First-principles data

Q: What does DFT (r2SCAN) give for Zr5Fe4Pd (P4/mmm, tetragonal)?
A: The net moment is 0.0 μB per atom.

Q: What does hybrid DFT (HSE06) give for the (110) surface of Ba2Ti3Se8 (C2/m) (6.6 Å film)?
A: The surface ionization energy is 5.1 eV.

Task: estimate the DFT (r2SCAN) result for SrMg2Sn2 (I4/mmm) (+1.2% uniaxial strain along [110]).
Answer: lattice constant a 4.785 Å, lattice constant c 12.36 Å, density 4.386 g/cm³, mean distance to the nearest neighbour 3.045 Å, shortest distance from Sr to its first shell of neighbours 3.651 Å and longest distance from Sr to its first shell of neighbours 3.908 Å

Q: What does DFT (r2SCAN) give for CaAuIn (P-62m)?
A: The wavelength (dip in reflectance) is 740 nm and the reflectance (dip in reflectance) is 62 %.

Task: estimate the Meep, on r2SCAN result for Nd2Ni2Cl (P63/mmc).
Answer: wire-grid extinction ratio at 248 nm 14.9 dB and wire-grid transmittance at 248 nm 39 %

Q: What does r2SCAN + SOC give for electrons in CaCuAs (P63/mmc) (remark: The undoped crystal's own electrons and holes change the coefficient by 10 μV/K or more up to 10¹⁹ per cm³ at 300 K, up to 10²⁰ at 600 K and up to 10²⁰ at 900 K, and the second set's often at heavier doping and lower temperature too. Those values, of which some even have their sign reversed, hang on the gap, and on giving electrons and holes the same relaxation time. r2SCAN usually makes a gap too narrow. HSE06 gives these bands a gap of 0.48 eV)?
A: The Seebeck coefficient at 600 K (doping 1e+18 per cm³) is 53 μV/K, the Seebeck coefficient at 600 K (doping 1e+19 per cm³) is 17 μV/K, the Seebeck coefficient at 600 K (doping 1e+20 per cm³) is -221 μV/K and the Seebeck coefficient at 600 K (doping 1e+21 per cm³) is -160 μV/K.

Q: What does r2SCAN, from the Fermi surface give for Mg2Ni2Ge (Immm, orthorhombic)?
A: The mean plasma frequency is 5.47 eV.

Q: What does DFT (PBEsol) give for a neutral Ge antisite on the C site in Ge3Si2C (P3m1, trigonal) (54-atom cell, from the pure elements)?
A: The defect formation energy is -2.3 eV.

Q: What does hybrid DFT (HSE06) give for the (010) surface plane of Zn2MnTe3 (Cc, monoclinic) (terminated by Zn2Te2 over ZnMnTe2, from the bulk band edges)?
A: The surface ionization energy is 5.9 eV.

Q: What does SG4 give for Pt6AuSb (Fm-3m, cubic)?
A: The lowest optical phonon at the zone centre (negative if imaginary) is 30.56 cm⁻¹.

Q: What does DFT (r2SCAN) give for MgNiPt2 (P4/mmm, tetragonal)?
A: The magnetisation is 0.25 T and the spin polarisation at Fermi level is -46 %.

Q: What does DFT (r2SCAN) give for CaCuIn6 (P4/mmm)?
A: The colour CIELAB (L*) is 87, the colour CIELAB (a*) is 0.00, the colour CIELAB (b*) is -3 and the colour CIELAB (C*) is 3.

Task: estimate the r2SCAN+rVV10 result for C9H24Cl2N2O (P-1, triclinic).
Answer: electron mass (at 6° from [110]) 1.3 m_e, electron mass (at 31° from [1−1−1]) 1.5 m_e and electron mass (at 14° from [1−11]) 2.5 m_e

Q: What does r2SCAN+rVV10 give for HfTe2 (R-3m, rhombohedral)?
A: The states at the Fermi level is 0.15 per eV per atom.

Task: estimate the DFT (r2SCAN) result for amorphous HfxSi1−xO2 (x = 0.9) on a Si3Ge substrate (remark: a learned potential made the glass; this method failed its lab check).
Answer: insulator density 8.129 g/cm³ and insulator's optical permittivity 3.819

Q: What does DFT (r2SCAN) give for La3Ir2Si4 (C2/m)?
A: The unscreened plasma energy of free electrons is 2.88 eV, the least unscreened plasma energy over polarisations is 2.43 eV, the lowest plasmon is 14.97 eV, the sunlight absorbed by an opaque piece is 49 %, the daylight through a 10 nm film is 28 % and the width of hyperbolic range is 0.00 eV.

Q: What does DFT (r2SCAN) give for Mg2ZrIn3 (Cmmm, orthorhombic)?
A: The volume is 22 Å³ per atom.

Task: estimate the r2SCAN+U fit to orders, Monte Carlo result for Cu3WO6 (Pa-3, cubic) (transition: Néel).
Answer: Néel temperature by the fit to orders 19 K

Task: estimate the DFT (r2SCAN) result for La2FeRhGe4 (Amm2).
Answer: elastic constant (C44) 60.0 GPa, elastic constant (C55) 51.7 GPa and elastic constant (C66) 35.5 GPa

Q: What does r2SCAN+rVV10 give for the (310) surface plane of Hg2CdTe2S (Cmc21, orthorhombic)?
A: The surface energy is 0.3 J/m².

Q: What does DFT (PBEsol) give for Zn3SnSe4 (I-42m, tetragonal)?
A: The volume is 26 Å³ per atom.

Q: What does r2SCAN+U give for Fe2P5O15 (Pc, monoclinic)?
A: The elastic constant (C11) is 148 GPa, the elastic constant (C12) is 40.2 GPa, the elastic constant (C13) is 73.8 GPa, the elastic constant (C22) is 89.7 GPa, the elastic constant (C23) is 45.1 GPa and the elastic constant (C33) is 161 GPa.

Task: estimate the DFT (r2SCAN) result for TaSiP (P4/nmm).
Answer: energy of formation -0.7 eV per atom

Task: estimate the EAM (force field) result for AgAl (P2/m, monoclinic) (remark: doubtful: it relaxed to a cell whose proportions differ from the given one's by over 8%).
Answer: volume 17 Å³ per atom
When AgAl (R-3m) is measured, the volume is 17.18 Å³/atom (diffraction).

Q: What does r2SCAN+rVV10 give for Cs2KThAt6 (P4/mmm)?
A: The mean Bader charge (Cs) is 0.87 e, the mean Bader charge (K) is 0.77 e, the mean Bader charge (Th) is 1.79 e and the mean Bader charge (At) is -0.72 e.

Q: What does DFT (r2SCAN) give for BaTbPuO6 (P-31c, trigonal)?
A: The nearest neighbours (Pu–O) is 2.00 Å, the nearest neighbours (Tb–O) is 2.28 Å and the nearest neighbours (Ba–O) is 2.72 Å.

Q: What does r2SCAN shifted to the HSE06 gap give for HgZnO2 (R-3m, rhombohedral)?
A: The computed onset above band gap is 0.74 eV, the onset of direct absorption at 10 per μm is 3.93 eV, the direct absorption at 589 nm is 0.00 per μm and the efficiency of an ideal solar cell 0.5 μm thick by direct absorption is 6.4 %.

Q: What does DFT (r2SCAN) give for Ni5Ir (Cm)?
A: The mean Bader charge (Ni) is 0.09 e and the mean Bader charge (Ir) is -0.44 e.

Task: estimate the DFT (r2SCAN) result for Cu2HgGeTeSe3 (Cm, monoclinic).
Answer: density 6.47 g/cm³, energy above competing phases 28 meV/atom and cohesive energy 3.00 eV/atom

Q: What does a dielectric-dependent hybrid + SOC give for a β-(InxGa1−x)2O3 (x = 0.125)/β-(AlxGa1−x)2O3 (x = 0.125) heterostructure, coherently strained to (010)-oriented β-Al0.25Ga1.75O3 (remark: this method failed a lab check: barrier for holes)?
A: The hole barrier from the first layer into the second is -0.048 eV.

Q: What does r2SCAN+rVV10 give for ZnIn2Te2S2 (C2, monoclinic)?
A: The energy above hull is 64 meV/atom, the cohesive energy is 3.19 eV/atom, the density is 5.07 g/cm³ and the formation energy with spin-orbit coupling is -0.597 eV/atom.

Q: What does DFT (r2SCAN) give for K3ErOs2O9 (P-3m1)?
A: The volume is 13 Å³ per atom.